First-principles data

Na6TiCl8 (R-3m) / HSE / computed band gap 2.9 eV
NbMo$_{5}$ (C2/m) / r²SCAN / mean Bader charge (Nb) 0.67 e / mean Bader charge (Mo) -0.13 e
BaMnRhAs$_{2}$ (I$\bar{4}$m2) / r²SCAN+SOC / magnetic anisotropy constant 0.39 MJ/m³ / magnetic anisotropy energy 0.27 meV per magnetic atom
BeSe (100) (F4̄3m) with a Cu₂ZnGeS₄ (001) (I4̄2m) overlayer / r²SCAN+rVV10 with HSE06 band edges / valence offset (film less substrate) -0.473 eV / conduction offset (film less substrate) -2.15 eV
MoCr4 (I4/m) / r²SCAN / mean Bader basin volume (Mo) 17.0 Å³ / mean Bader basin volume (Cr) 12.6 Å³
CsLiZnSe2 (I-4m2), on the lattice of CsLiZnS2 / GGA-PBEsol / lowest optical phonon at the zone centre (negative if imaginary) 81.22 cm⁻¹ / mean electronic relative permittivity 5.709 / long-wavelength refractive index (mean over directions) 2.389 / birefringence (extraordinary less ordinary index) -0.107
YSc$_{2}$RhIn$_{3}$Ge$_{2}$ (Amm2) / r²SCAN / shear modulus 56.9 GPa / Young's modulus 142 GPa / Poisson ratio 0.25 / density 6.94 g/cm³ / hydrostatic bulk modulus 94.8 GPa / universal anisotropy index 0.18
CuMg6MnO8 (P4/mmm) / r²SCAN+U / shear modulus 100 GPa / Young's modulus 251 GPa / Poisson ratio 0.25 / density 4.28 g/cm³ / hydrostatic bulk modulus 170 GPa / universal anisotropy index 0.51
Cu$_{2}$InScO$_{4}$ (C2/m), lattice parameters set to Cu$_{2}$InAlO$_{4}$ values / r²SCAN-L / computed smallest direct gap 1.819 eV
I$\bar{4}$2d CuInS$_{2}$(110) covered by Fm$\bar{3}$m Mg$_{2}$Ge(110) / r²SCAN+rVV10 with HSE06 band edges / valence offset (film less substrate) 0.928 eV / conduction offset (film less substrate) 0.161 eV
GeSb$_{2}$Se$_{4}$ (R3m) / GW (G0W0@HSE06) / computed least direct gap 0.49 eV / quasiparticle weight at valence top 0.77 / quasiparticle weight at conduction bottom 0.78
rock-salt sodium bromide (Fm$\bar{3}$m) / r²SCAN+rVV10 / shear modulus 14.6 GPa / Young's modulus 36.4 GPa / Poisson ratio 0.25 / density 3.33 g/cm³ / hydrostatic bulk modulus 24.3 GPa / universal anisotropy index 0.58 [measured: shear modulus = 11 GPa (cubic, 293 K, polycrystal average from single-crystal data), Young's modulus = 29 GPa, Poisson's ratio = 0.26, density = 3.2 g/cm³ (cubic, 298 K), bulk modulus = 19.6 GPa (adiabatic)]
KIn$_{2}$F$_{7}$ (Cmmm) / r²SCAN / volume 15 Å³ per atom [measured: KIn2F7 (P21/m): volume = 14.44 Å³/atom (diffraction)]
Nb$_{7}$Ru (I4/mmm) / r²SCAN / colour CIELAB (L*) 84 / colour CIELAB (a*) -1 / colour CIELAB (b*) 3 / colour CIELAB (C*) 3
Na$_{2}$In$_{2}$GeSe$_{6}$ (Cc) / r²SCAN+rVV10 / elastic constant (C11) 39.5 GPa / elastic constant (C12) 22.7 GPa / elastic constant (C13) 18.5 GPa / elastic constant (C22) 25.6 GPa / elastic constant (C23) 12.6 GPa / elastic constant (C33) 39.9 GPa
Sn3PbSSe2Te (Pmm2) / r²SCAN (remark: doubtful: the cell and its end members may not have kept one structure) / energy of mixing from Pb4SSe2Te and Sn4SSe2Te in the Pmm2 structure -1.480 meV/atom
CaMo$_{2}$O$_{5}$ (P2$_{1}$/m), (100) biaxial strain, ε = -1.5% / PBEsol+DMFT / largest lasting moment of a d shell in the paramagnet 0.117 μB / largest instantaneous moment of a d shell 1.603 μB / mass enhancement of the quasiparticles 1.094
Rb$_{2}$Li$_{2}$CoO$_{4}$ (P$\bar{1}$) / r²SCAN+U / net magnetic moment 0.0 μB per atom
FePd$_{8}$ (I4/mmm), moments aligned ferromagnetically / GGA-PBEsol / formation energy -0.1 eV per atom
ScNbP (Pnma) / r²SCAN / interband ε2 (3 eV) 13 / interband ε2 (5 eV) 9.6
TaCu$_{2}$Al (Fm$\bar{3}$m) / r²SCAN / volume 14 Å³ per atom
LaPt$_{2}$GaGe (I4mm) / OFR2 / density of states within about 0.2 eV of the Fermi level 0.725 states/eV per atom
La$_{2}$AsS (P4/mmm) / r²SCAN+rVV10 / mean Bader charge (La) 1.63 e / mean Bader charge (As) -1.76 e / mean Bader charge (S) -1.50 e
BaSrMgB$_{2}$S$_{6}$ (Cm) / r²SCAN / highest zone-centre vibration of the computed cell 860.4 cm⁻¹
Rb$_{2}$Cd(CO$_{3}$)$_{2}$ (R$\bar{3}$m) / r²SCAN / volume 14 Å³ per atom
P21/c MoO2(100) on Pnna BiNbO4(010) / r²SCAN+rVV10 with HSE06 band edges (remark: this method failed a lab check: a barrier's change between two metals on one substrate) / electron barrier 1.18 eV / hole barrier 2.96 eV
Ba$_{4}$Mg$_{5}$Y, (110) film, roughly 12 angstroms thick, using the ordered phase's crystallographic axes, outermost barium atoms replaced by lanthanum / r²SCAN / density of states within about 0.2 eV of the Fermi level 1.140 states/eV per atom
TiPtSe$_{3}$Te (P3m1) / rVV10 / lowest optical phonon at the zone centre (negative if imaginary) 29.54 cm⁻¹
LiCu$_{4}$B$_{9}$C$_{12}$N$_{9}$I$_{5}$ (P1), gap: HSE06, wavelength: 589, thickness: 500 / r²SCAN+rVV10 / computed Kane energy of the transition across the least direct gap 3.10 eV
Ge2OF2 (P42/nmc) / GGA-PBEsol / hole mass (harmonic mean over directions) 0.858 m_e
Ca$_{2}$MgBi$_{2}$ (Cmc2$_{1}$), holes / HSE06+SOC / Seebeck coefficient at 900 K (doping 1e+19 per cm³) 129 μV/K / Seebeck coefficient at 900 K (doping 1e+20 per cm³) 128 μV/K
ZrMnNiAl$_{5}$ (I4mm) / r²SCAN+SOC / orbital moments (spins along c, Ni) 0.013 μB / orbital moments (spins along a, Ni) 0.017 μB